Task: estimate the r2SCAN result for beta-AlB4Lu.
Answer: compression modulus 188 GPa

Q: What does PBEsol give for CNbZr in R3m, rhombohedral?
A: The compression modulus is 171 GPa.

Task: estimate the PBEsol result for alpha-aluminium fluoride in R-3c, rhombohedral.
Answer: compression modulus 41 GPa
In experiments on it, the bulk modulus is 53.06 GPa (powder, 295 K, diamond-anvil X-ray diffraction).

Task: estimate the PBEsol result for MgS2Zn in P-4m2, tetragonal.
Answer: compression modulus 68 GPa

Task: estimate the r2SCAN+U result for perovskite yttrium orthoferrite.
Answer: compression modulus 194 GPa

Q: What does PET-OMAD-S (machine-learned potential) give for Cu3Ga2InO6 in C2/m, monoclinic?
A: The compression modulus is 151 GPa.

Q: What does PBEsol give for rock-salt indium nitride?
A: The compression modulus is 179 GPa.
In the lab, it shows a bulk modulus of 163 GPa (rock-salt, high-pressure phase, zero-pressure value, energy-dispersive XRD).

Task: estimate the PBEsol result for Al2AsSb in P-4m2, tetragonal (+1% biaxial strain in the (001) plane).
Answer: compression modulus 59 GPa

Q: What does r2SCAN give for GeHfPd in P63mc, hexagonal?
A: The compression modulus is 146 GPa.

Q: What does r2SCAN+rVV10 give for K2Se5Tl8 in P1, triclinic?
A: The compression modulus is 21 GPa.

Task: estimate the PBEsol result for Hf2N4TiZr in P4mm, tetragonal.
Answer: compression modulus 276 GPa

Q: What does r2SCAN give for CsNaSe3Zr in Cmcm, orthorhombic?
A: The compression modulus is 23 GPa.

Q: What does PBEsol give for C2TaTi in P4/mmm, tetragonal?
A: The compression modulus is 308 GPa.

Task: estimate the r2SCAN result for InPbZr6 in Fm-3m, cubic.
Answer: compression modulus 101 GPa

Q: What does MACE-MPA-0 (machine-learned potential) give for MgPb3S4 in Pm-3m, cubic?
A: The compression modulus is 53 GPa.

Q: What does PBEsol give for AlRh3Y in Pm-3m, cubic?
A: The compression modulus is 135 GPa.